HISS run on KAuSe₂ (space group P4/mbm, no. 127), biaxially strained by -3% in the (100) plane, cell otherwise fixed finished: calculated smallest direct gap = 2.389 eV, energy relative to the unstrained structure = 13.17 meV/atom, average in-plane stress (tensile positive) = -2.643 GPa
DSH run on BaAl₂HfO₆ (space group P4/mmm, no. 123) finished: calculated smallest direct gap = 4.741 eV
HSE06 run on ordered Cd₀.₂₅Hg₀.₇₅Te (space group I4̄2m, no. 121), +6.75% shear deformation between [001] and [110] finished: calculated smallest direct gap = 0.270 eV
evGW@r2SCAN run on AgAlS₂ (space group P6₃/mmc, no. 194) finished: calculated smallest direct gap = 3.398 eV [experimental value: AgAlS2 (I-42d): band gap = 3.19 eV (single crystal, 300 K, thermoreflectance)]
HSE06 run on AgAuS₂ (space group C2/m, no. 12) finished: calculated smallest direct gap = 1.613 eV
CAM-B3LYP run on Na₄H₂O₂BrCl (space group Pm, no. 6), under uniaxial strain of -3% in the [010] direction, other dimensions fixed finished: calculated smallest direct gap = 7.649 eV, energy relative to the unstrained structure = 3.469 meV/atom, uniaxial tensile stress (negative in compression) = -2.389 GPa
HISS run on Cd₃Be₂STe₄ (space group Cm, no. 8), +4.5% shear deformation between [010] and [100] finished: calculated smallest direct gap = 2.314 eV, orientationally averaged effective hole mass (harmonic average) = 0.335 m_0
SCAN+rVV10 run on HfPt3S8 (space group P-3m1) finished: calculated smallest direct gap = 1.308 eV